Simulation summary

With GLLB-SC, we obtain for chalcopyrite ZnSnP2 (I-42d) (+1% biaxial strain in the (001) plane) a calculated band-gap energy of 1.5 eV. As measured, unstrained ZnSnP2 (I-42d) has a band gap of 1.68 eV.
With PBEsol, we obtain for La2OSeF2 (#166) (under an applied pressure of 4 GPa) a calculated band-gap energy of 2.8 eV.
With HSE06, we obtain for IrFe4Nb (#216) a calculated band-gap energy of 0.0 eV.
With HSEsol, we obtain for beta-Ga2Se3 a calculated band-gap energy of 2.1 eV. In the lab, it shows a band gap of 1.96 eV (β, 300 K, indirect, electroabsorption).
Calculations on CaTlSCl (#160) with HSE06 yield a calculated band-gap energy of 3.3 eV.
With HSE06, we obtain for WFeCa2O6 (#2) a calculated band-gap energy of 2.0 eV.
Calculations on CaBa3S4 (#65) with HSE06 yield a calculated band-gap energy of 3.0 eV.
With HSE06, we obtain for Ag3GeS4 (#31) a calculated band-gap energy of 0.0 eV.
With r²SCAN+rVV10, we obtain for BiPtSr (#187) a calculated band-gap energy of 0.0 eV.
Calculations on a (10-10)-oriented Zn2MgO3 surface (#164) (10.4 Å thick film) with HSE12 yield a calculated band-gap energy of 1.8 eV. Experimentally, Zn2MgO3 (alloy, P63mc) has a band gap of 3.99 eV (film, optical transmission).
Calculations on GaCd2AgSe2S2 (#6) with HSE06 yield a calculated band-gap energy of 0.2 eV.
With HLE17, we obtain for WC-type RuB (+3.6% (11-20) biaxial strain, out-of-plane dimension fixed) a calculated band-gap energy of 0.0 eV.
With PBEsol+D3(BJ), we obtain for SbGa3N2P2 (#156) a calculated band-gap energy of 0.0 eV.
With HSE06, we obtain for CuPbTl2F6 (#2) a calculated band-gap energy of 4.1 eV.
Calculations on BaSe2O (P-421m) with HSE06 yield a calculated band-gap energy of 1.0 eV.
With LAK, we obtain for AlGaNSb (#10) a calculated band-gap energy of 0.0 eV.
With r²SCAN+D3(BJ), we obtain for CoPO4 (#12) a calculated band-gap energy of 2.0 eV.
Calculations on Ge2SiO6 (#5) with HSE06 yield a calculated band-gap energy of 6.1 eV.
Calculations on MoW2GeC4 (#156) ((11-20)-plane biaxial strain: +0.5%) with HSE06 yield a calculated band-gap energy of 0.0 eV.
Calculations on AmBi2O4Br (#123) with HSE06 yield a calculated band-gap energy of 1.3 eV.
Calculations on K2CsBr3 (#71) (under an applied pressure of 6 GPa) with evGW@r²SCAN yield a calculated band-gap energy of 8.0 eV.
Calculations on Ni2GeTe (#59) with HSE06 yield a calculated band-gap energy of 0.0 eV.
With r²SCAN, we obtain for ZnMoHf2 (#123) a calculated band-gap energy of 0.0 eV.
With PBEsol, we obtain for PdNiK4Te4 (#12) a calculated band-gap energy of 0.3 eV.